Calculated properties

Formula, Symmetry, System, Theory, Remark, Result, experiment
CsLi4Cl5, Cmmm, -, r2SCAN, -, calculated least direct gap 6.17 eV, -
NFO (NiFe2O4), #160, -, PBE+U, -, calculated least direct gap 1.67 eV, -
RbInTe2, #140, -, "r2SCAN, of the electrons alone, at long wavelengths", -, birefringence 0.431; refractive index 2.536, -
YCo2B6, Cmmm, -, r2SCAN, -, bulk modulus 227 GPa, -
ordered MoTe1.5S0.5, #8, "ultrathin sheet, thickness 1 layer", r2SCAN+rVV10, -, cleavage energy 0.4 J/m2, -
vanadia (V2O5), #9, -, r2SCAN+U, -, magnetic moment 0.0 μB/atom, -
ScSb3SeTe5, Cm, "sheet, 2 layers", PBE+D3(BJ), -, cleavage energy 0.5 J/m2, -
rock-salt lanthanum monosulphide, -, (001) plane strained biaxially by -0.8%, r2SCAN, -, volume 25 Å³/atom, unstrained LaS (Fm-3m): volume = 24.24 Å³/atom (diffraction)
(110) HfGeTe4 surface, #36, d_slab = 11.5 Å, PBE, doubtful: it includes the strain energy of another functional's geometry, surface energy 0.5 J/m2, -
thallium(I) triiodide (TlI3), #51, -, r2SCAN+rVV10, -, formation energy -0.3 eV/atom, -
phosphoryl nitride (PON), #46, -, r2SCAN, -, formation energy -1.2 eV/atom, "PON (alloy, I-42d): formation enthalpy = -371.7 kJ/mol, or -1.284 eV/atom (298 K, high-temperature solution calorimetry in sodium molybdate melt)"
IrCuBe2, #225, -, r2SCAN, -, density 11.14 g/cm³; cohesive energy 5.07 eV/atom; states at Fermi level 0.28 per eV per atom, -
"crystal of GaAs grown at anion share 0.56 and a temperature of 900 °C, with beryllium doping of 10^20.1 per cm³", -, -, VASP (PBEsol with hybrid band edges), "in holes, at the solubility limit", log10 of the doping limit per cm³ 20.16, -
RbZrSe2, #166, -, r2SCAN+rVV10, -, volume 26 Å³/atom, -
PbHgP2Se6, #4, -, r2SCANh, -, magnetic moment 0.0 μB/atom, -
boron subarsenide (B6As), #166, -, r2SCAN, -, density 3.59 g/cm³; energy above competing phases -180 meV/atom; cohesive energy 5.93 eV/atom, density = 3.58 g/cm³ (rhombohedral)
caesium nitrite (CsNO2), #63, -, r2SCAN+rVV10, -, density 3.72 g/cm³; energy above competing phases 18 meV/atom; cohesive energy 3.85 eV/atom, "CsNO2 (cubic, Pm-3m): density = 3.5 g/cm³"
LiCH3S, P21/m, -, r2SCAN+D4, -, magnetic moment 0.0 μB/atom, -
TlCl2, #88, -, r2SCAN, -, density 4.78 g/cm³; energy above competing phases -9 meV/atom; cohesive energy 2.57 eV/atom, density = 4.64 g/cm³ (scheelite type)
RbCuCrF6, #119, -, r2SCAN+U, -, largest atomic moment 2.42 μB; magnetisation 0.00 T; lead of parallel spins over the best other order -1.5 meV per magnetic atom, -
LuZrO3I, #12, -, optB86b-vdW, -, magnetic moment 0.0 μB/atom, -
GaAlS3, #9, -, r2SCAN, -, formation energy -1.0 eV/atom, -
GdPdPb, #189, -, r2SCAN, -, density 11.29 g/cm³; energy above competing phases -66 meV/atom; cohesive energy 4.42 eV/atom; states at Fermi level 0.40 per eV per atom, -
In2Al2AsP3, #7, -, HSE06, -, calculated least direct gap 2.32 eV, -